| formula | symmetry | case | lab value | theory | remark | result |
|---|---|---|---|---|---|---|
| β-BeI$_{2}$ | - | at 300 K | - | r2SCAN+rVV10 | - | phononic part of the thermal conductivity 0.73 W/(m·K); κ$_{lat}$ without phonon-isotope scattering 0.73 W/(m·K); lattice thermal conductivity of a polycrystal with 100 nm grains 0.59 W/(m·K); thermal diffusivity α (lattice only) 0.65 mm²/s; ρc_v 1.12 MJ/(m³ K); heat-capacity-weighted anharmonic linewidth-to-frequency ratio in percent 1.5 |
| Sr9Cu2Zn4O14 | C2/m | at 300 K | - | r2SCAN meta-GGA | - | a-axis phonon thermal conductivity κ$_{ph}$ 3.0 W/(m·K); lattice thermal conductivity along the b axis 4.5 W/(m·K); κ$_{ph}$ ∥ c 2.5 W/(m·K) |
| WMoS4 | P-6m2 | at 600 K | - | r2SCAN+rVV10 | - | phononic part of the thermal conductivity 46 W/(m·K); κ$_{lat}$ without phonon-isotope scattering 51 W/(m·K); lattice thermal conductivity of a polycrystal with 100 nm grains 21 W/(m·K); thermal diffusivity α (lattice only) 21 mm²/s; ρc_v 2.19 MJ/(m³ K); heat-capacity-weighted anharmonic linewidth-to-frequency ratio in percent 0.39 |
| 6H-BaRuO$_{3}$ | - | at 600 K | - | r2SCAN meta-GGA | metallic, and in good metals electrons carry most of the heat; the lattice part leaves out scattering by electrons, so may be too high | a-axis phonon thermal conductivity κ$_{ph}$ 1.6 W/(m·K); lattice thermal conductivity along the b axis 1.6 W/(m·K); κ$_{ph}$ ∥ c 1.5 W/(m·K) |
| ZnGaAlSe$_{4}$ | I$\bar{4}$, No. 82 | at 300 K | - | r2SCAN meta-GGA | - | a-axis phonon thermal conductivity κ$_{ph}$ 9.6 W/(m·K); lattice thermal conductivity along the b axis 9.6 W/(m·K); κ$_{ph}$ ∥ c 8.4 W/(m·K) |
| VS | P6$_{3}$/mmc, No. 194 | at 600 K | - | r2SCAN meta-GGA | - | phononic part of the thermal conductivity 10 W/(m·K); κ$_{lat}$ without phonon-isotope scattering 10 W/(m·K); lattice thermal conductivity of a polycrystal with 100 nm grains 6.7 W/(m·K); thermal diffusivity α (lattice only) 4.0 mm²/s; ρc_v 2.56 MJ/(m³ K); heat-capacity-weighted anharmonic linewidth-to-frequency ratio in percent 2.0 |
| CuAu-I-type Ga$_{2}$SbAs | - | at 600 K | - | r2SCAN+rVV10 | - | phononic part of the thermal conductivity 12 W/(m·K); κ$_{lat}$ without phonon-isotope scattering 12 W/(m·K); lattice thermal conductivity of a polycrystal with 100 nm grains 6.1 W/(m·K); thermal diffusivity α (lattice only) 7.3 mm²/s; ρc_v 1.61 MJ/(m³ K); heat-capacity-weighted anharmonic linewidth-to-frequency ratio in percent 1.4 |
| Y3AuO6 | P-1 | at 300 K | - | r2SCAN meta-GGA | - | phononic part of the thermal conductivity 9.3 W/(m·K); κ$_{lat}$ without phonon-isotope scattering 9.3 W/(m·K); lattice thermal conductivity of a polycrystal with 100 nm grains 5.0 W/(m·K); thermal diffusivity α (lattice only) 3.8 mm²/s; ρc_v 2.44 MJ/(m³ K); heat-capacity-weighted anharmonic linewidth-to-frequency ratio in percent 2.2 |
| D8₈ Mn$_{5}$Si$_{3}$ | - | at 600 K | - | r2SCAN meta-GGA | metallic, and in good metals electrons carry most of the heat; the lattice part leaves out scattering by electrons, so may be too high | a-axis phonon thermal conductivity κ$_{ph}$ 3.5 W/(m·K); lattice thermal conductivity along the b axis 3.5 W/(m·K); κ$_{ph}$ ∥ c 5.4 W/(m·K) |
| Sr$_{4}$OBr$_{6}$ | P6$_{3}$mc, No. 186 | at 300 K | - | r2SCAN+rVV10 | - | a-axis phonon thermal conductivity κ$_{ph}$ 0.82 W/(m·K); lattice thermal conductivity along the b axis 0.82 W/(m·K); κ$_{ph}$ ∥ c 0.86 W/(m·K) |
| NaP$_{2}$ | C2/m, No. 12 | at 300 K | - | r2SCAN meta-GGA | - | a-axis phonon thermal conductivity κ$_{ph}$ 1.4 W/(m·K); lattice thermal conductivity along the b axis 6.6 W/(m·K); κ$_{ph}$ ∥ c 1.6 W/(m·K) |
| VOBr | Pmmn, No. 59 | at 300 K | - | r2SCAN+U+rVV10 | - | a-axis phonon thermal conductivity κ$_{ph}$ 14 W/(m·K); lattice thermal conductivity along the b axis 16 W/(m·K); κ$_{ph}$ ∥ c 1.3 W/(m·K) |
| clinohedrite (CaZnSiO$_{4}$·H$_{2}$O) | - | at 600 K | - | r2SCAN meta-GGA | - | a-axis phonon thermal conductivity κ$_{ph}$ 2.6 W/(m·K); lattice thermal conductivity along the b axis 2.1 W/(m·K); κ$_{ph}$ ∥ c 2.7 W/(m·K) |
| alpha-AgSbS2 | C2/c | at 300 K | AgSbS2 (alloy, Fm-3m): thermal conductivity 0.4 W/(m K) (300 K) | r2SCAN meta-GGA | - | phononic part of the thermal conductivity 0.70 W/(m·K); κ$_{lat}$ without phonon-isotope scattering 0.70 W/(m·K); lattice thermal conductivity of a polycrystal with 100 nm grains 0.57 W/(m·K); thermal diffusivity α (lattice only) 0.43 mm²/s; ρc_v 1.60 MJ/(m³ K); heat-capacity-weighted anharmonic linewidth-to-frequency ratio in percent 4.2 |
| Lu$_{3}$AlO$_{6}$ | Cmc2$_{1}$, No. 36 | at 300 K | - | r2SCAN meta-GGA | - | a-axis phonon thermal conductivity κ$_{ph}$ 5.1 W/(m·K); lattice thermal conductivity along the b axis 4.2 W/(m·K); κ$_{ph}$ ∥ c 6.6 W/(m·K) |
| ScAlWO$_{6}$ | P$\bar{3}$1c, No. 163 | at 600 K | - | r2SCAN meta-GGA | - | phononic part of the thermal conductivity 3.3 W/(m·K); κ$_{lat}$ without phonon-isotope scattering 3.3 W/(m·K); lattice thermal conductivity of a polycrystal with 100 nm grains 2.7 W/(m·K); thermal diffusivity α (lattice only) 0.93 mm²/s; ρc_v 3.51 MJ/(m³ K); heat-capacity-weighted anharmonic linewidth-to-frequency ratio in percent 5.0 |
| rutile IrO$_{2}$ | - | at 600 K | - | r2SCAN meta-GGA | metallic, and in good metals electrons carry most of the heat; by r2SCAN, their part is 85 W/(m K) at 300 K; the lattice part leaves out scattering by electrons, so may be too high | a-axis phonon thermal conductivity κ$_{ph}$ 50 W/(m·K); lattice thermal conductivity along the b axis 50 W/(m·K); κ$_{ph}$ ∥ c 110 W/(m·K) |
| BaHgO$_{2}$ | R$\bar{3}$m, No. 166 | at 300 K | - | r2SCAN meta-GGA | - | phononic part of the thermal conductivity 7.3 W/(m·K); κ$_{lat}$ without phonon-isotope scattering 7.3 W/(m·K); lattice thermal conductivity of a polycrystal with 100 nm grains 4.2 W/(m·K); thermal diffusivity α (lattice only) 4.8 mm²/s; ρc_v 1.52 MJ/(m³ K); heat-capacity-weighted anharmonic linewidth-to-frequency ratio in percent 3.5 |
| CuTa$_{2}$O$_{6}$ | P$\bar{1}$, No. 2 | at 300 K | - | r2SCAN meta-GGA | - | phononic part of the thermal conductivity 9.9 W/(m·K); κ$_{lat}$ without phonon-isotope scattering 9.9 W/(m·K); lattice thermal conductivity of a polycrystal with 100 nm grains 6.3 W/(m·K); thermal diffusivity α (lattice only) 3.9 mm²/s; ρc_v 2.50 MJ/(m³ K); heat-capacity-weighted anharmonic linewidth-to-frequency ratio in percent 1.6 |
| BiNbO$_{4}$ | Pnna, No. 52 | at 600 K | - | r2SCAN meta-GGA | - | phononic part of the thermal conductivity 1.7 W/(m·K); κ$_{lat}$ without phonon-isotope scattering 1.7 W/(m·K); lattice thermal conductivity of a polycrystal with 100 nm grains 1.6 W/(m·K); thermal diffusivity α (lattice only) 0.61 mm²/s; ρc_v 2.76 MJ/(m³ K); heat-capacity-weighted anharmonic linewidth-to-frequency ratio in percent 7.2 |
| Mg$_{3}$SnTe$_{4}$ | P2/c, No. 13 | at 300 K | - | r2SCAN+rVV10 | - | a-axis phonon thermal conductivity κ$_{ph}$ 1.6 W/(m·K); lattice thermal conductivity along the b axis 1.5 W/(m·K); κ$_{ph}$ ∥ c 1.6 W/(m·K) |
| MgAlCrS$_{4}$ | Imma, No. 74 | at 600 K | - | r2SCAN meta-GGA | - | a-axis phonon thermal conductivity κ$_{ph}$ 6.3 W/(m·K); lattice thermal conductivity along the b axis 7.5 W/(m·K); κ$_{ph}$ ∥ c 6.8 W/(m·K) |
| ZnS | P3m1, No. 156 | at 300 K | ZnS (phase not stated): thermal conductivity 0.27 W/(cm K) (300 K, pulse method) | r2SCAN meta-GGA | - | phononic part of the thermal conductivity 26 W/(m·K); κ$_{lat}$ without phonon-isotope scattering 29 W/(m·K); lattice thermal conductivity of a polycrystal with 100 nm grains 9.1 W/(m·K); thermal diffusivity α (lattice only) 14 mm²/s; ρc_v 1.91 MJ/(m³ K); heat-capacity-weighted anharmonic linewidth-to-frequency ratio in percent 1.8 |
| BiScTe$_{3}$ | R3m, No. 160 | at 600 K | - | r2SCAN+rVV10 | - | a-axis phonon thermal conductivity κ$_{ph}$ 1.5 W/(m·K); lattice thermal conductivity along the b axis 1.5 W/(m·K); κ$_{ph}$ ∥ c 0.49 W/(m·K) |
| Al2BiP | I-42d | at 300 K | - | r2SCAN+rVV10 | - | a-axis phonon thermal conductivity κ$_{ph}$ 24 W/(m·K); lattice thermal conductivity along the b axis 24 W/(m·K); κ$_{ph}$ ∥ c 20 W/(m·K) |
| LaCrOS2 | Pnma | at 300 K | - | r2SCAN meta-GGA | - | a-axis phonon thermal conductivity κ$_{ph}$ 5.2 W/(m·K); lattice thermal conductivity along the b axis 12 W/(m·K); κ$_{ph}$ ∥ c 4.1 W/(m·K) |
| YbAl$_{3}$(BO$_{3}$)$_{4}$ | R32, No. 155 | at 600 K | - | r2SCAN meta-GGA | - | phononic part of the thermal conductivity 3.7 W/(m·K); κ$_{lat}$ without phonon-isotope scattering 3.7 W/(m·K); lattice thermal conductivity of a polycrystal with 100 nm grains 3.5 W/(m·K); thermal diffusivity α (lattice only) 0.95 mm²/s; ρc_v 3.85 MJ/(m³ K); heat-capacity-weighted anharmonic linewidth-to-frequency ratio in percent 3.1 |
| Ca3YRhO6 | R-3c | at 600 K | - | r2SCAN meta-GGA | - | phononic part of the thermal conductivity 2.1 W/(m·K); κ$_{lat}$ without phonon-isotope scattering 2.1 W/(m·K); lattice thermal conductivity of a polycrystal with 100 nm grains 1.9 W/(m·K); thermal diffusivity α (lattice only) 0.67 mm²/s; ρc_v 3.09 MJ/(m³ K); heat-capacity-weighted anharmonic linewidth-to-frequency ratio in percent 6.4 |
| Sc$_{2}$GeO$_{5}$ | C2/c, No. 15 | at 300 K | - | r2SCAN meta-GGA | - | phononic part of the thermal conductivity 9.6 W/(m·K); κ$_{lat}$ without phonon-isotope scattering 9.7 W/(m·K); lattice thermal conductivity of a polycrystal with 100 nm grains 5.2 W/(m·K); thermal diffusivity α (lattice only) 4.0 mm²/s; ρc_v 2.39 MJ/(m³ K); heat-capacity-weighted anharmonic linewidth-to-frequency ratio in percent 1.2 |
| corundum-type In$_{2}$O$_{3}$ | R$\bar{3}$c, No. 167 | at 600 K | - | r2SCAN meta-GGA | - | a-axis phonon thermal conductivity κ$_{ph}$ 7.2 W/(m·K); lattice thermal conductivity along the b axis 7.2 W/(m·K); κ$_{ph}$ ∥ c 7.1 W/(m·K) |
| ErZnAsO | P4/nmm | at 600 K | - | r2SCAN meta-GGA | - | a-axis phonon thermal conductivity κ$_{ph}$ 3.5 W/(m·K); lattice thermal conductivity along the b axis 3.5 W/(m·K); κ$_{ph}$ ∥ c 1.3 W/(m·K) |
| K$_{4}$MnBr$_{6}$ | R$\bar{3}$c, No. 167 | at 300 K | - | r2SCAN+U+rVV10 | - | a-axis phonon thermal conductivity κ$_{ph}$ 0.45 W/(m·K); lattice thermal conductivity along the b axis 0.45 W/(m·K); κ$_{ph}$ ∥ c 0.63 W/(m·K) |